Calculated properties

EAM (force field) predicts that AlTi (P63/mmc) has a bulk modulus of 57 GPa. Measurements on AlTi (γ, P4/mmm) find a bulk modulus of 111 GPa.
DFT (PBEsol) gives Ba4TeSe3 (Pm-3m) a bulk modulus of 37 GPa.
PET-OMAD-S (machine-learned potential) predicts that reidite (ZrSiO$_4$) has a bulk modulus of 235 GPa. When ZrSiO4 (zircon, I41/amd) is measured, the bulk modulus is 227 GPa.
DFT (r2SCAN) predicts that La$_2$SnS$_5$ (lanthanum tin sulfide) (Pbam) has a bulk modulus of 78 GPa.
PET-OMAD-S (machine-learned potential) predicts that NaPb (P4/mmm) has a bulk modulus of 26 GPa.
DFT (PBEsol) predicts that pyrite-type RuTe$_2$ has a bulk modulus of 131 GPa.
DFT (r2SCAN) gives Mg$_2$BeF$_6$ (magnesium beryllium fluoride) (P$\bar{3}$1m) a bulk modulus of 124 GPa.
DFT (r2SCAN) gives CuPd$_2$Te$_2$ (copper palladium telluride) (Cmcm) (spin-paired calculation) a bulk modulus of 104 GPa.
DFT (r2SCAN) gives intermetallic Zr$_3$Ta$_5$V$_{16}$ (P3m1) (spin-paired calculation) a bulk modulus of 181 GPa.
DFT (PBEsol) predicts that rock-salt ZnO (Fm-3m) has a bulk modulus of 187 GPa. As measured, it has a bulk modulus of 194 GPa (powder, 300 K, high-pressure X-ray diffraction).
MACE-MPA-0 (machine-learned potential) predicts that Tl$_3$AsSeS$_2$ (Cm) has a bulk modulus of 11 GPa.
DFT (PBEsol) predicts that HfWC (hafnium tungsten carbide) (P3m1) has a bulk modulus of 248 GPa.
PET-OMAD-S (machine-learned potential) gives intermetallic PtCu$_2$ (Immm) a bulk modulus of 188 GPa.
DFT (LDA) gives rock-salt LaS (Fm-3m) a bulk modulus of 96 GPa. As measured, it has a bulk modulus of 89 GPa (powder, synchrotron X-ray diffraction in a diamond anvil cell).
DFT (PBE) predicts that carobbiite (KF) (15 GPa) has a bulk modulus of 94 GPa. Experiment gives KF (NaCl structure, Fm-3m) at ambient pressure a bulk modulus of 30.5 GPa (298 K, adiabatic).
PET-OMat-S (machine-learned potential) gives Pb$_2$TiMnO$_6$ (lead titanium manganese oxide) (P4/mmm) a bulk modulus of 153 GPa.
DFT (PBEsol) predicts that ordered InP$_{0.5}$Sb$_{0.5}$ (P3m1) has a bulk modulus of 51 GPa.
DFT (PBEsol) gives ordered Cd$_{0.5}$Mg$_{0.5}$Te (R3m) a bulk modulus of 39 GPa.
DFT (r2SCAN) gives LaWRu$_4$Ge$_3$ (lanthanum tungsten ruthenium germanide) (I4mm) a bulk modulus of 172 GPa.
DFT (r2SCAN) gives Ti2NiZnC2 (P4mm) a bulk modulus of 187 GPa.
DFT (PBEsol) gives intermetallic Al$_3$Ag (P4/mmm) a bulk modulus of 93 GPa.
DFT (r2SCAN) predicts that LaNi$_4$Si (lanthanum nickel silicide) (Cmmm) has a bulk modulus of 148 GPa.
DFT (r2SCAN) gives ZrVC$_2$ (zirconium vanadium carbide) (P4/mmm) a bulk modulus of 251 GPa.
RPBE predicts that hexagonal LaBr3 (P63/m) has a bulk modulus of 22 GPa.
DFT (PBEsol) gives 2H-SiC ((10$\bar{1}$0)-plane biaxial strain: +3%) a bulk modulus of 181 GPa. Experimentally, unstrained SiC (β (cubic), F-43m) has a bulk modulus of 224 GPa.
DFT (PBE) gives NiSbS (P2$_1$3) a bulk modulus of 97 GPa.
GFN1-xTB (tight binding) predicts that In$_3$P$_2$As (I$\bar{4}$m2) has a bulk modulus of 62 GPa.
PET-MAD-S 1.6 (machine-learned potential) gives Ti2NbCN2 (I4/mmm) a bulk modulus of 261 GPa.
PET-OMat-S (machine-learned potential) predicts that half-Heusler TiNiSi has a bulk modulus of 139 GPa.
DFT (r2SCAN) gives TiVB$_4$ (titanium vanadium boride) (R$\bar{3}$m) a bulk modulus of 267 GPa.
DFT (PBEsol) gives Sc$_2$AlN$_3$ (scandium aluminum nitride) (P$\bar{3}$m1) a bulk modulus of 226 GPa.
DFT (PBEsol) predicts that intermetallic Mg$_4$Ag$_3$Au (Im$\bar{3}$m) has a bulk modulus of 78 GPa.